* Cu2InGaS4 (space group I-42m), at 6 GPa: HSEsol theoretical minimum direct band gap 1.627 eV
* monoclinic MgCd₃SSe₃ (010) surface (space group #8), 8.5 Å thin film: HSEsol theoretical minimum direct band gap 2.713 eV
* Hf2Zr2S3Se5 (space group P3m1): HSE06+D3(BJ) theoretical minimum direct band gap 1.638 eV, hole effective mass mh* harmonically averaged over directions 0.274 mₑ
* orthorhombic MgZn₄Se₄Te (space group #44): HSE06 theoretical minimum direct band gap 2.127 eV
* rhombohedral InGa₂Al₃P₆ (space group #146), at the lattice parameters of InGa₂Al₃As₆: PBEsol+D3 theoretical minimum direct band gap 1.048 eV
* tetragonal ZrOS (space group #129), at the lattice parameters of UOS: PBEsol+U theoretical minimum direct band gap 1.277 eV
* rhombohedral SnGeO₃ (space group #148): HSE06 theoretical minimum direct band gap 3.925 eV
* rhombohedral Ca₄N₂HBr (space group #166), at the lattice parameters of Sr₄N₂HBr: HSE06 theoretical minimum direct band gap 3.103 eV
* rhombohedral Y₂Sc₂AlN₅ (space group #166): GW (G0W0@r2SCAN) theoretical minimum direct band gap 2.055 eV
* orthorhombic Al₄AsSb₃ (space group #25), at the lattice parameters of Ga₄AsSb₃: ωB97X theoretical minimum direct band gap 5.718 eV
* Ga3BN3P (space group P3m1): PBEsol theoretical minimum direct band gap 0.358 eV
* orthorhombic LaTaN₂O (space group #69): PBEsol theoretical minimum direct band gap 0.795 eV [experiment: LaTaN2O (alloy, Imma): band gap = 2.0 eV (optical measurement)]
* Sc2S3 (space group R-3m): r2SCAN+D3(BJ) theoretical minimum direct band gap 2.549 eV [experiment: Sc2S3 (Fddd): band gap = 2.8 eV]
* triclinic C₁₄H₄O₁₂ (space group #2): r2SCAN+D3(BJ) theoretical minimum direct band gap 2.207 eV
* trigonal BaSn₂Te₃ (space group #164): r2SCAN theoretical minimum direct band gap 0.972 eV
* tetragonal B₃As₂Sb (space group #119): PBE0 theoretical minimum direct band gap 2.300 eV
* orthorhombic Cs₂PbTe₂ (space group #72): AM05 theoretical minimum direct band gap 1.709 eV
* Pt3TeSe5 (space group R3), sheet, 1 layer: r2SCAN+D3(BJ) theoretical minimum direct band gap 1.529 eV
* monoclinic Sr₂Ca₄SeTe₅ (space group #12), +1% [010] uniaxial strain: HSE12s theoretical minimum direct band gap 2.952 eV
* CuPt-ordered InGaP₂ (space group #160), (101̄0) biaxial strain, ε = +3%: r2SCANh theoretical minimum direct band gap 1.168 eV [experiment: unstrained InGaP2 (R3m): band gap = 1.8 eV (spontaneously ordered sample, approximate value)]
* tetragonal Lu₂SiO₅ (space group #141): r2SCAN theoretical minimum direct band gap 3.717 eV [experiment: Lu2SiO5 (C2/c): optical gap = 6.6 eV (8 K)]
* triclinic BiSb₃P₄Se₄ (space group #1), at the lattice parameters of BiSb₃P₄S₄: HSE06+D3(BJ) theoretical minimum direct band gap 1.225 eV
* rhombohedral MgZnAl₄O₈ (space group #160): PBEsol theoretical minimum direct band gap 3.859 eV
* monoclinic Pb₂Sn₂Se₂STe (space group #8), (001) biaxial strain, ε = +1%: HSE06 theoretical minimum direct band gap 0.559 eV, strain-induced change in total energy 1.551 meV atom⁻¹, avg. in-plane stress (+ = tension) 0.327 GPa